DFT results

With HSE06+D3, we obtain for TaNaI6 (#12) (+2% (010) biaxial strain, out-of-plane dimension fixed) a theoretical band gap E_g of 1.81 eV.

With r2SCAN+rVV10, we obtain for the hexagonal LaCu2 (10-10)/antiferroelectric PbZrO3 (100) interface (remark: this method failed a lab check: work of separation) a work of separation of 1.93 J m-2.

With DFT (r2SCAN), we obtain for Pd6CuAl (P4/mmm) a Pd 4d orbital occupancy per atom of 9.3, a centre of gravity of the occupied Pd 4d states with respect to the Fermi energy of -2.78 eV, a Cu 3d orbital occupancy per atom of 9.7, a centre of gravity of the occupied Cu 3d states with respect to the Fermi energy of -2.22 eV, an Al 3p orbital occupancy per atom of 2.0 and a centre of gravity of the occupied Al 3p states with respect to the Fermi energy of -3.90 eV.

With r2SCAN+U, we obtain for CrPtSbO6 (#102) a shear modulus of 102 GPa, a Young modulus of 267 GPa, a Poisson ratio of 0.31, a density of 7.91 g/cc, a bulk modulus B of 232 GPa and a universal anisotropy of 3.2.

Calculations on C10H8Br2CdI2N2 (P21/c) with r2SCAN+rVV10 yield a 46 component of the elastic stiffness tensor in Voigt notation of 6.2 GPa.

With DFT (r2SCAN), we obtain for Co6Nb3Si2 (#229) a V_zz(Nb) of -1.89 ×10²¹ V/m², a quadrupole asymmetry parameter for niobium of 0.00, a magnitude of the Nb quadrupole coupling constant of 14.6 MHz, a max. NQR freq. (Nb) of 2.43 MHz, a V_zz(Co) of 1.42 ×10²¹ V/m² and a quadrupole asymmetry parameter for cobalt of 0.55.

Calculations on the Mn 2p core level of MnSrGe (#129) (reference: ferromagnetic MnP, in space group 62) with DFT (r2SCAN) yield an E_B measured from E_VBM of 639.18 eV, a binding energy shift ΔE_B of 0.48 eV, an initial-state core-level shift of -0.10 eV and a final-state contribution to the CLS of 0.57 eV.

With DFT (r2SCAN), we obtain for In3Zr4Hf2C3 (#15) an average volume per atom of 18.1 Å^3/atom.

Calculations on Sn2Li2La3 (#71) with MACE-MPA-0 (machine-learned potential) yield a formation enthalpy of -0.49 eV per atom.

Calculations on C13H16O2 (#2) with r2SCAN+rVV10 shifted to the HSE06 gap yield a direct absorption onset at α = 1 μm⁻¹ of 3.81 eV, a theoretical excess of the optical onset over the energy gap of 0.12 eV, a direct absorption onset at α = 10 μm⁻¹ of 3.90 eV, an optical absorption coefficient for vertical transitions at a wavelength of 589 nm of 0.00 per μm and a theoretical maximum power conversion efficiency of a 0.5 μm thick solar cell from direct absorption of 0.2 %.

With DFT (r2SCAN), we obtain for K2LiN3H6 (#84) a max. polar LO freq. of 3456 cm⁻¹.

With DFT (r2SCAN), we obtain for Hf2ScP (#63) (remark: metallic, and in good metals electrons carry most of the heat) a bulk-to-shear modulus ratio of 1.78, a longitudinal speed of sound of 4.73 km/s, a transverse acoustic velocity of 2.68 km/s, a Debye sound velocity v_D of 2.98 km/s, a Debye temperature (Θ_D) of 329 K and a minimal lattice thermal conductivity (k_min) of 0.77 W/m-K.

Calculations on MgCdS2 (P3m1) with DFT (r2SCAN) (remark: signs depend on the cell's orientation) yield an electronic EO coefficient r22^el of 0.77 pm/V, an electronic EO coefficient r13^el of -0.42 pm/V, an electronic EO coefficient r33^el of 1.00 pm/V and an electronic EO coefficient r51^el of -0.42 pm/V.

With PET-OMat-S (machine-learned potential), we obtain for AuRb2I (#160) a softest optical mode frequency at q = 0 (negative if unstable) of 35.22 cm⁻¹.

With DFT (r2SCAN), we obtain for Al2Ba2Ge3 (#12) (remark: metallic, and in good metals electrons carry most of the heat) a bulk-to-shear modulus ratio of 1.64, a longitudinal speed of sound of 4.19 km/s, a transverse acoustic velocity of 2.43 km/s, a Debye sound velocity v_D of 2.70 km/s, a Debye temperature (Θ_D) of 266 K and a minimal lattice thermal conductivity (k_min) of 0.55 W/m-K.

Calculations on wurtzite ZnSe (P63mc) (at 4 GPa) with PET-OMAD-S (machine-learned potential) yield an elastic stiffness coefficient c44 of 22.82 GPa, a Poisson's ratio from the Hill-averaged bulk and shear moduli of 0.343, a longitudinal sound velocity v_l (polycrystalline) of 4.520 km/s, a shear sound speed (polycrystalline) of 2.210 km/s and an elastic Debye temperature θ_D of 267.3 K. In the lab, ZnSe (F-43m) at ambient pressure shows a longitudinal speed of sound of 4.27 km/s (298 K), a transverse speed of sound of 2.46 km/s and a Debye temperature of 271 K (calorimetric, extrapolated to 0 K). In the lab, ZnSe (sphalerite, F-43m) at ambient pressure shows a Poisson's ratio of 0.28 (CVD material).

With DFT (r2SCAN), we obtain for In3CuP2Te2 (#115) a lattice thermal conductivity along the most conductive direction at room temperature (BTE, r2SCAN) of 12.98 W/m-K and a lattice thermal conductivity enhancement on isotopic purification at room temperature (r2SCAN) of 1.47 %.

With DFT (r2SCAN), we obtain for Al3Cu3PtCo (#99) a magnetic moment per atom of 0.09 Bohr magnetons per atom.

Calculations on Ni2SrTeO6 (#146) with r2SCAN+U yield a Ni spin moment magnitude (with SOC) of 1.70 μB.

Calculations on Au2Yb (#139) with DFT (r2SCAN) yield a reflection dip wavelength λ_dip of 620 nm and a minimum reflectance of the dip of 51 %.

With TASK, we obtain for SnHf2S4Se2 (#156) an effective mass of electrons of 0.51 m0.

With DFT (r2SCAN), we obtain for the (120) surface of Ga2GeO4 (Ama2) (ending in half a plane of O over O and Ga) a γ_avg of 0.94 J m-2, a position of filled surface states above the valence band edge of 0.84 eV, a bulk CBM minus lowest unoccupied surface-state energy of 0.46 eV and an isotropic part of the mean tensile surface stress of -1.0 N/m.

Calculations on lanthanum nitride (#129) with vdW-DF3-opt2 yield an average volume per atom of 18.4 Å^3/atom. In the lab, LaN (Fm-3m) shows a volume of 18.30 Å³/atom (diffraction).

Calculations on migration of the Co interstitial in monoclinic zirconia (q=+3, unpaired electrons: 2) with RPA+ on HSE06's orbitals (remark: If the spin changes on the way, to 4 unpaired electrons, the barrier in r2SCAN could be as low as 2.93 eV; this method missed its lab check) yield a migration barrier in the (1 0 0) plane of 3.08 eV.